We ran RS-DDH on RbMgSbI6 (space group P312) (at 2 GPa) and found that its theoretical direct band gap is 3.418 eV. We ran r2SCAN on Pb<sub>2</sub>Zn<sub>3</sub>S<sub>2</sub>Se<sub>3</sub> (space group R3m, #160) and found that its theoretical direct band gap is 1.310 eV. When BiSb<sub>3</sub>O<sub>8</sub> (space group C2, #5) (biaxially strained by +2% in the (001) plane) is calculated with HSE06, the theoretical direct band gap is 3.681 eV. We ran PBEsol on Pb2Cd2S3Se (space group R3m) (on the lattice of Pb2Zn2S3Se) and found that its theoretical direct band gap is 0.885 eV. We ran HSE06 on MgCd2Zn2O5 (space group Imm2) and found that its theoretical direct band gap is 1.884 eV. When CuInC4N4 (space group P-43m) is calculated with HSE06, the theoretical direct band gap is 4.709 eV. When Lu<sub>2</sub>SSe<sub>2</sub> (space group Immm, #71) (uniaxially strained by +2% along [001]) is calculated with LDA, the theoretical direct band gap is 1.283 eV. We ran DSH on K2NiF4-type Ba<sub>2</sub>ZrO<sub>4</sub> and found that its theoretical direct band gap is 6.079 eV. When ordered Cs<sub>0.5</sub>K<sub>0.5</sub>F (space group R-3m, #166) is calculated with HSE06, the theoretical direct band gap is 7.694 eV. When CsAg2TlSe2 (space group P-3m1) is calculated with TPSSh, the theoretical direct band gap is 0.825 eV. We ran PBEsol on the (11-20) surface of CsLi<sub>2</sub>BiBr<sub>6</sub> (space group R-3, #148) (10.4-Å-thick slab) and found that its theoretical direct band gap is 2.742 eV. When CaMgSbI (space group R-3m, #166) is calculated with rVV10, the theoretical direct band gap is 1.948 eV. We ran LC-ωPBE on Au<sub>2</sub>GeSSe<sub>2</sub> (space group Cmc2<sub>1</sub>, #36) (remark: doubtful: it relaxed to a cell whose proportions differ from the given one's by over 8%) and found that its theoretical direct band gap is 6.594 eV. When strontium metatantalate (space group P-31m, #162) (biaxially strained by +1.2% in the (10-10) plane) is calculated with LDA, the theoretical direct band gap is 4.341 eV. Experimentally, unstrained SrTa2O6 (orthorhombic, Pnma) has a band gap of 4.4 eV. When wurtzite CdS (space group P63mc) (-2.25% uniaxial strain along [1-100], other dimensions held) is calculated with OFR2, the theoretical direct band gap is 1.258 eV. In experiments on unstrained CdS (greenockite, P63mc), the band gap is 2.4 eV. We ran HSEsol on CsTlLi2Br4 (space group I-42m) and found that its theoretical direct band gap is 4.508 eV and its hole effective mass (harmonic mean over directions) is 1.446 m0. When Sn4SSe3 (space group R-3m) (-3.6% uniaxial strain along [1-100], other dimensions held) is calculated with LC-ωPBE+SOC (remark: doubtful: the cells may be in different spin or electronic states, so their differences needn't come from the stated change), the theoretical direct band gap is 0.696 eV, the strain energy per atom is 15.41 meV atom⁻¹ and the uniaxial normal stress (compression negative) is -3.750 GPa. Experiment gives unstrained Sn4SSe3 (alloy, Pnma) a band gap of 0.99 eV (77 K). When ordered Sn<sub>0.5</sub>Si<sub>0.5</sub>O<sub>2</sub> (space group Cmmm, #65) (under an applied pressure of 10 GPa) is calculated with LDA, the theoretical direct band gap is 2.593 eV. We ran evGW0@r²SCAN on RbSnS<sub>2</sub>F (space group P2<sub>1</sub>/m, #11) and found that its theoretical direct band gap is 3.904 eV. When BaZnAsI (space group R-3m, #166) is calculated with LDA (remark: doubtful: the gap is so narrow that the bands may be crossed or inverted), the theoretical direct band gap is 0.145 eV. When GaB3N4 (space group Imm2) (at 2 GPa) is calculated with HSE06@PBE, the theoretical direct band gap is 3.546 eV. When Ti<sub>2</sub>P<sub>2</sub>O<sub>9</sub> (space group P2<sub>1</sub>/c, #14) (uniaxially strained by +1.6% along [010]) is calculated with r2SCAN, the theoretical direct band gap is 3.466 eV. We ran rSCAN on RbAuF<sub>6</sub> (space group R-3, #148) and found that its theoretical direct band gap is 2.848 eV. We ran PBEsol on BaV<sub>2</sub>PdO<sub>8</sub> (space group P-3, #147) and found that its theoretical direct band gap is 1.900 eV. We ran HSE06 on BaLaF<sub>5</sub> (space group C2/c, #15) and found that its theoretical direct band gap is 9.300 eV. We ran HSE12 on a sheet of Po2Bi2S (two layers, parallel, Po over Po) and found that its theoretical direct band gap is 1.237 eV. When GaBP<sub>2</sub> (space group P3m1, #156) is calculated with HSEsol, the theoretical direct band gap is 1.214 eV. When lonsdaleite silicon (+1.5% shear deformation between [11-20] and [0001]) is calculated with PBEsol, the theoretical direct band gap is 0.952 eV. In experiments on unstrained Si (phase not stated), the smallest direct gap is 3.4 eV (4 K). When ordered Zr<sub>0.5</sub>Ti<sub>0.5</sub>Br<sub>4</sub> (space group P2, #3) is calculated with rVV10, the theoretical direct band gap is 1.764 eV. When Ti<sub>2</sub>Pd<sub>2</sub>GeSi (space group R3m, #160) is calculated with PBEsol, the theoretical direct band gap is 1.211 eV. When silicon dioxide (space group Ibam, #72) (uniaxially strained by -3.6% along [100]) is calculated with rMGGAC, the theoretical direct band gap is 7.193 eV. Experiment gives unstrained SiO2 (P42/mnm) an optical gap of 8.75 eV (single crystal, 290 K, optical absorption threshold). We ran r²SCAN0 on BeGeAs<sub>2</sub> (space group I-42d, #122) and found that its theoretical direct band gap is 2.476 eV.